First-principles data

Calculations on triclinic ZnCoGe₂O₆ (P-1, no. 2) with HSE06 yield a calculated Eg of 2.95 eV.
Calculations on tetragonal GdLuGaAlO₆ (I4₁/a, no. 88) with HSE06 (remark: the magnetic order is undecided) yield a site magnetic moment (max.) of 6.89 μB, a saturation magnetization of 0.00 T and an E(lowest non-FM order) − E(FM) of 0.0 meV per magnetic atom.
With HSE06, we obtain for I-42d MgGeAs2(100) on I-42d MgSiAs2(100), fit 3 (remark: not checked against measurements) a barrier height for holes going from MgGeAs₂ to MgSiAs₂ of 0.20 eV and a barrier height for electrons going from MgSiAs₂ to MgGeAs₂ of -0.03 eV.
Calculations on tetragonal Sm₂BiO₂ (I4/mmm, no. 139) with r2SCAN yield an O 2p electron count per atom (filled states) of 4.8 and an O 2p-band center vs. EF (occupied states) of -4.55 eV.
Calculations on the (010) facet of monoclinic Ag₂GaS₃ (Cc, no. 9) (6.0 Å film) with HISS yield a calculated Eg of 0.00 eV.
With r2SCAN shifted to the HSE06 gap, we obtain for Sr3AgBiO6 (R-3c) a direct absorption onset at α = 1 μm⁻¹ of 3.35 eV, a calculated energy difference ΔE (absorption onset minus band gap) of 0.76 eV, a direct absorption onset at α = 10 μm⁻¹ of 4.25 eV, a coefficient of direct absorption for 589 nm light of 0.00 per μm and a photovoltaic efficiency limit of a 0.5 μm film from direct optical transitions of 3.3 %.
Calculations on triclinic LaY₃Mo₄O₁₄ (P-1, no. 2) with r2SCAN+U yield an avg. Bader charge (La) of 2.16 e, an avg. Bader charge (Y) of 2.27 e, an avg. Bader charge (Mo) of 2.37 e and an avg. Bader charge (O) of -1.32 e.
Calculations on monoclinic Cu₂GaBTe₂Se₂ (C2, no. 5) with PBEsol yield an electron effective mass m* of 0.21 m_e.
Calculations on 69.3ZrO₂-30.7Al₂O₃ glass (mol%) with r2SCAN+rVV10 (remark: a learned potential made the glass) yield a vibrational specific heat (harmonic, T = 100 K) of 0.185 J g⁻¹ K⁻¹, a vibrational specific heat (harmonic, T = 150 K) of 0.307 J g⁻¹ K⁻¹, a vibrational specific heat (harmonic, T = 200 K) of 0.409 J g⁻¹ K⁻¹, a vibrational specific heat (harmonic, T = 250 K) of 0.488 J g⁻¹ K⁻¹, a vibrational specific heat (harmonic, T = 300 K) of 0.548 J g⁻¹ K⁻¹ and a vibrational specific heat (harmonic, T = 400 K) of 0.626 J g⁻¹ K⁻¹.
Calculations on CaP4O11 (P21/c) with r2SCAN yield a calculated Eg of 6.28 eV.
With r2SCAN, we obtain for trigonal Nb₆C₂N (P-3m1, no. 164) an interband ε2 at 3 eV of 18 and an interband ε2 at 5 eV of 12.
Calculations on monoclinic In₂TiBr₂Cl₄ (C2/m, no. 12) with r2SCAN+U+rVV10 yield a convex hull distance ΔE_hull of 64 meV atom⁻¹ and a mass density of 3.98 g/cm3.
With r2SCAN with HSE06's shift, we obtain for amorphous Si92Ca8 oxynitride with 28% N (remark: a learned potential made the glass) a calculated Tauc gap energy ET of 5.363 eV and a n(633 nm) of 1.621.
With r2SCAN+rVV10, we obtain for 57.5In₂O₃-42.5ZnO glass (mol%) (remark: a learned potential made the glass) a ρ of 6.569 g/cm3, a Young's modulus (Y) of 99.711 GPa, an average cation coordination of 5.198, a mean nearest-neighbour bond distance of 2.117 Å and a formation energy of -1.707 eV/atom.
With HSE06, we obtain for monoclinic Cs₃Ba₂UTe₆ (C2/m, no. 12) a calculated Eg of 1.42 eV.
With HSE06, we obtain for rhombohedral MoCo (R-3m, no. 166) (remark: not the ground state) a DOS near EF (about ±0.2 eV) of 0.520 states/eV per atom, an electron spin polarization in an energy window around EF of -2.36 % and a maximum spin magnetic moment on a single atom of 1.930 μB.
With r2SCAN+rVV10, we obtain for the (001) facet of tetragonal ordered CuIn₀.₅Al₀.₅Te₂ (I-4, no. 82) (terminated by half a plane of CuIn over 2 Te) an avg. surface energy γs of 0.63 J/m^2, an E_CBM − ESS (lowest unoccupied surface state) of 0.82 eV and an isotropic part of the mean tensile surface stress of 0.7 N/m.
With r2SCAN, we obtain for orthorhombic Zr₂Ag₂In (Cmmm, no. 65) a first-neighbor distance r(Ag–Ag) of 2.74 Å, a NN Ag–In separation of 2.86 Å and a first-neighbor distance r(Zr–Zr) of 3.00 Å.
With r2SCAN shifted to the HSE06 gap, we obtain for orthorhombic CuCdVO₄ (Cmcm, no. 63) a static index of refraction (electronic only) of 2.32, an ε_inf of 5.39, a refractive index n (λ = 589 nm) of 2.55, a static electronic birefringence of 0.409, a double refraction for 589 nm light of 0.669 and a direct absorption onset at α = 1 μm⁻¹ of 2.43 eV.
With r2SCAN + spin-orbit coupling, we obtain for Y2CoRuGa (Imm2) an orbital magnetic moment of cobalt with spins along the b axis of 0.082 μB and a mL(Co) with spins along the a direction of 0.078 μB.
Calculations on Ag2CuFeO4 (C2/m) with r2SCAN+U yield a formation energy per atom of -0.81 eV/atom.
Calculations on ScMgAg (Pnma) with r2SCAN yield a D(EF) of 0.79 per eV per atom.
Calculations on the (110) facet of cubic perovskite SrTiO₃ with r2SCAN+rVV10 (remark: may be polar) yield a surface energy γ of 3.95 J/m^2.
Calculations on the (112) facet of tetragonal Th₄AlGe (I422, no. 97) with r2SCAN+rVV10 yield a surface energy γ of 1.50 J/m^2.
With RPBE, we obtain for tetragonal zircon BiVO₄ (I4₁/amd, no. 141) a mean atomic volume of 15.2 Å³/atom. In experiments on it, the volume is 14.63 Å³/atom (diffraction).
With r2SCAN, we obtain for trigonal ScInTeO₆ (P-31c, no. 163) an in-plane (ab) hole effective mass of 9.8 m_e and a hole effective mass along the c axis of 3.0 m_e.
With r2SCAN, we obtain for monoclinic La₃Pd₄Al₂ (C2/m, no. 12) a ħω_p of 3.16 eV, a vF,rms of 3.74 ×10⁵ m/s, a product of resistivity and mean free path of 20.1 ×10⁻¹⁶ Ω m², a lowest free-carrier plasma energy of 2.53 eV, a largest intraband plasma frequency of 3.86 eV and a ρλ along the most favorable axis of 15.4 ×10⁻¹⁶ Ω m².
With r2SCAN, we obtain for trigonal LiFeTe₂ (P-3m1, no. 164) a mass density of 5.63 g/cm3, a ΔE vs. competing phases of 111 meV atom⁻¹, an E_coh per atom of 3.10 eV/atom and a total density of states (TDOS) at EF of 0.15 per eV per atom.
With HSE06, we obtain for orthorhombic SrYScO₄ (Pnma, no. 62) a calculated Eg of 5.16 eV.
With r2SCAN+rVV10, we obtain for cubic ZnRh₂Te₄ (Fd-3m, no. 227) a bulk modulus divided by modulus of rigidity of 2.34, a speed of longitudinal sound waves of 4.08 km/s, a S-wave velocity VS of 2.13 km/s, a vm of 2.39 km/s, a θD of 243 K and a minimum lattice contribution to the thermal conductivity of 0.55 W m-1 K-1.
Calculations on tetragonal Ba₂Ir₃PtSn₄ (P-4m2, no. 115) with r2SCAN yield a ratio of absorption cross-section to particle volume for a small sphere suspended in water at wavelengths of 400 to 700 nm of 26 μm²/μm³ and a ratio of absorption cross-section to particle volume for a small sphere suspended in water at wavelengths of 700 to 1350 nm of 6.7 μm²/μm³.
With r2SCAN, we obtain for orthorhombic Al₂B₃N₅ (Imm2, no. 44) (at 9 GPa) a lowest ω_opt(Γ) (< 0 if imaginary) of 257.0 cm^-1, a mean κ_lat (T = 300 K) of 124.2 W m-1 K-1 and an average lattice thermal conductivity of the isotopically pure crystal at 300 K of 129.5 W m-1 K-1.